Within fully quasi-harmonic phonons in HSE06+D3 (with r2SCAN's k-mesh correction), BeTe (F-43m, #216) is found to have an average linear thermal expansion coefficient at 300 K (HSE06, full QHA) of 6.8 ppm/K. Measurements on it find a linear thermal expansion coefficient of 7.66 10⁻⁶/K (300 K, handbook value).